Q: What does HSE06+D3 give for monoclinic Sb₂Se₃ (P2₁/c) (temperature: 300)?
A: The lattice thermal cond. κ_latt ∥ c (T = 300 K, HSE06, Boltzmann eq.) is 1.66 W/m-K.
In experiments on Sb2Se3 (Pnma), the thermal conductivity is 1 W/(m K) (300 K).

Task: estimate the HSE06 result for orthorhombic Rb₂Pd₃Te₄ (Fmmm) (temperature: 300).
Answer: lattice thermal cond. κ_latt ∥ c (T = 300 K, HSE06, Boltzmann eq.) 0.18 W/m-K

Task: estimate the HSE06 result for tetragonal Ag₂InGaS₄ (I-4) (temperature: 300).
Answer: lattice thermal cond. κ_latt ∥ c (T = 300 K, HSE06, Boltzmann eq.) 1.28 W/m-K